Simulation summary

Bi2S3 [P21/c] by LDA -> V/N 24.0 Å^3/atom [experiment: Bi2S3 (Pnma): volume 25.35 Å³/atom (diffraction)]
Zn0.625Cd0.375GeP2 [I-42d], random alloy by HSE06 -> calculated band gap 1.93 eV
TlDySiS4 [P2_1/m] by r2SCAN+rVV10 -> n(Tl 6s) per atom summed over filled states 1.9, DOS-weighted average of E − E_VBM over occupied Tl 6s states -3.68 eV, n(Tl 6p) per atom summed over filled states 0.8, n(Dy 5d) per atom summed over filled states 1.7, n(Si 3p) per atom summed over filled states 2.2, n(S 3p) per atom summed over filled states 4.7
La2Pt4Ga3Sb [P-4m2] by r2SCAN -> plasma energy ħω_p 4.16 eV, Fermi-surface rms average of v_F 5.17 ×10⁵ m/s, interconnect figure of merit ρλ 15.4 ×10⁻¹⁶ Ω m², ω_p,min 1.88 eV, Drude plasma energy (maximum over directions) 4.92 eV, ρλ along the most favorable axis 11.1 ×10⁻¹⁶ Ω m²
LiOH·H2O [C2/m], at 300 K by r2SCAN+rVV10 -> median mean free path of heat carriers 9.1 nm, κ-weighted median phonon speed 3.3 km s⁻¹
SnGe2C4Si [I-4] by HSE06 -> V/N 12.3 Å^3/atom
K3Na3CuBr8 [C2/m] by r2SCAN+rVV10 -> separation of the two highest valence bands in the VBM spin channel 0.31 eV
La4PS3 [I4/mmm] by r2SCAN+rVV10 -> density of states at the Fermi level 0.46 per eV per atom
rock-salt SnAs by r2SCAN+rVV10 -> elastic shear modulus 44 GPa, Young's modulus 110 GPa
HfGeO4 [I4_1/amd] by r2SCAN (remark: without LO-TO splitting) -> ω_max(Γ) 921 cm-1
Mg2ZnTe3 [Cmc2_1] by an independent-particle absorption spectrum (r2SCAN, shifted to HSE06's gap) -> calculated offset of the absorption edge above E_g 0.03 eV, birefringence (λ = 589 nm) 0.029, real part of the complex refractive index at 589 nm 2.58
La2CuAu [Amm2] by r2SCAN -> closest Cu–Au contact distance 2.93 Å, closest La–Au contact distance 3.13 Å, closest La–Cu contact distance 3.13 Å
MgAl2GeO6 [R3] by optPBE-vdW -> V/N 9.4 Å^3/atom
Ca2ZnMoN4 [Pmn21] by r2SCAN -> NLO coefficient d_powder 3.84 pm/V, maximum SHG coefficient d for parallel pump and harmonic polarizations 7.14 pm/V, nonlinear optical Miller delta δ_M 0.039 pm/V
CaLuSi2 [Pmma] by r2SCAN -> compression modulus 74 GPa
cotunnite (PbCl2) by revPBE -> calculated band gap 3.17 eV [experiment: band gap 4.86 eV (orthorhombic, 5 K, from n=1 and n=2 excitons, assumed hydrogenic, exciton series)]
BaCmF5 [C2/c] by r2SCAN shifted to the HSE06 gap -> E_onset (direct absorption, α = 1/μm) 7.40 eV, calculated absorption threshold measured from the band-gap energy 0.16 eV, E_onset (direct absorption, α = 10/μm) 8.70 eV, coefficient of direct absorption for 589 nm light 0.00 per μm, ideal solar cell efficiency η (thickness L = 0.5 μm, direct absorption) 0.0 %
Rb2Pt(CO3)2 [C2/m] by r2SCAN -> energy above the hull (EAH) 21 meV atom⁻¹, cohesive energy E_c 5.09 eV/atom, ρ_calc 4.67 g cm⁻³, formation energy with SOC -1.505 eV/atom
ErFe2B2 [I4/mmm] by r2SCAN -> unscreened Drude plasma frequency ħω_p 4.23 eV, minimum unscreened plasma energy over polarizations 3.83 eV, energy of the lowest-lying plasmon 18.94 eV, solar energy absorption of an opaque layer 45 %, daylight transmission at 10 nm thickness 22 %, width of the hyperbolic frequency range 0.00 eV
BeAl7Ta16O48 [Cmmm] by HSE06 -> calculated band gap 1.31 eV
HfPt7 [I4/mmm] by r2SCAN (remark: metallic, and in good metals electrons carry most of the heat) -> Pugh's ductility index (B/G) 3.26, longitudinal wave velocity 4.18 km s⁻¹, S-wave velocity V_S 1.95 km s⁻¹, average elastic wave velocity v_m 2.19 km s⁻¹, T_Debye 261 K, minimal lattice thermal conductivity (k_min) 0.72 W/mK
BaNiBiAs [P4/nmm] by r2SCAN+rVV10 -> unscreened Drude plasma frequency ħω_p 4.79 eV, minimum unscreened plasma energy over polarizations 1.05 eV, energy of the lowest-lying plasmon 11.99 eV, −ε′/ε″ (633 nm) 0.73, solar energy absorption of an opaque layer 41 %
C3H9Br2IS [C2/c], P = 2 GPa by PBEsol -> V/N 12.7 Å^3/atom [experiment: C3H9Br2IS (C2/c) at ambient pressure: volume 15.46 Å³/atom (293 K, diffraction)]
NaNpWO4(SO4) [C2] by r2SCAN+U -> energy above the hull (EAH) 14 meV atom⁻¹, ρ_calc 6.42 g cm⁻³
CdHPO3 [R-3], calculated at 300 K by r2SCAN -> ω at 50% κ_ph accumulation (100 nm grains) 43 cm-1, ω at 90% κ_ph accumulation (100 nm grains) 113 cm-1
RaMg3Pb2 [C2/m] by r2SCAN -> average net Bader charge per Ra atom 1.29 e, average net Bader charge per Mg atom 1.26 e, average net Bader charge per Pb atom -2.54 e
K2SrMgP2 [P-4m2] by LDA -> calculated band gap 1.02 eV
CrAl5 [R-3c] by r2SCAN -> stiffness matrix element C11 192 GPa, stiffness matrix element C12 45.2 GPa, stiffness matrix element C13 27.3 GPa, stiffness matrix element C33 161 GPa, stiffness matrix element C44 88.7 GPa, stiffness matrix element C14 1.5 GPa
Sr5Zn2Ga [I4/mcm] by r2SCAN -> ΔE_f -0.22 eV/atom
Pd8Ga2Sn [Immm] by r2SCAN -> density of states at the Fermi level 0.32 per eV per atom
Ba2MgV2Si4O14 [P1] by r2SCAN+U -> calculated band gap 1.22 eV
Cu2Ga2TeSe3 [C2] by r2SCAN -> absolute value of the nuclear quadrupole coupling constant of gallium 2.53 MHz, max. NQR freq. (Ga) 1.41 MHz, Te-site V_zz -28.7 ×10²¹ V/m², η_Q(Te) 0.71